Formula & Symmetry & Case & Theory & Result & experiment \\
\hline
CuUNS & P4/nmm & - & r2SCAN & calculated bandgap 0.00 eV & - \\
hexagonal VO (vanadium(II) oxide) & P-6m2 & - & r2SCAN+U & J_s 0.00 T; energy change from FM to the most stable non-FM ordering -452.7 meV per magnetic atom & - \\
rhombohedral Ba2BiCl & R-3m & - & r2SCAN+rVV10 & formation enthalpy -1.84 eV per atom & - \\
Ca4Ga3Si5 & Pmm2 & - & PBEsol & total magnetic moment per atom 0.00 μB/atom & - \\
orthorhombic HfZrN & Pmn21 & neutral Hf_Zr center, supercell of 24 atoms & r2SCAN & density of states within about 0.4 eV of the Fermi energy 0.410 states/eV per atom & - \\
monoclinic Li2CoS2 & Cm & - & r2SCAN & crystal density 2.62 g/cm³; cohesive energy of the solid 3.77 eV per atom & - \\
high-temperature clinoenstatite (magnesium metasilicate) & C2/c & - & r2SCAN & crystal density 3.10 g/cm³; energy relative to the most stable decomposition products 7 meV atom⁻¹; cohesive energy of the solid 6.04 eV per atom & MgSiO3 (enstatite, Pbca): density 3.2 g/cm³ (298 K) \\
rhombohedral K2Ni3S2 & R-3m & - & r2SCAN & average volume per atom 23.5 Å³ per atom & - \\
monoclinic Cs2CrTiCl6 & C2/m & - & r2SCAN+U+rVV10 & average volume per atom 27.5 Å³ per atom & - \\
C11b tungsten silicide & - & (001) face, 11.8 Å slab & PBE & specific surface energy 2.49 J/m2 & - \\
tetragonal Ba3Fe2PoO5 & P4/mmm & - & r2SCAN & calculated bandgap 0.00 eV & - \\
orthorhombic AlOCl (aluminum oxide chloride) & Pmmn & - & r2SCAN & formation enthalpy -2.63 eV per atom & formation enthalpy -794.8 kJ/mol (powder, 298 K, solution calorimetry) \\
rhombohedral LuIr(BO3)2 & R-3 & - & r2SCAN & crystal density 7.85 g/cm³; energy relative to the most stable decomposition products 87 meV atom⁻¹; cohesive energy of the solid 6.53 eV per atom & - \\
CdAs2 & I4122 & - & HSE06 with spin-orbit coupling & calculated bandgap 0.92 eV & band gap 1.0 eV (tetragonal) \\
rhombohedral NaNbN2 & R-3m & - & HSE06 & calculated minimum direct band gap 2.23 eV & - \\
orthorhombic Rb2FePd2Se4 & Fmmm & - & r2SCAN+rVV10 & maximum local magnetic moment 2.16 μ_B; J_s 0.00 T; energy change from FM to the most stable non-FM ordering -22 meV per magnetic atom & - \\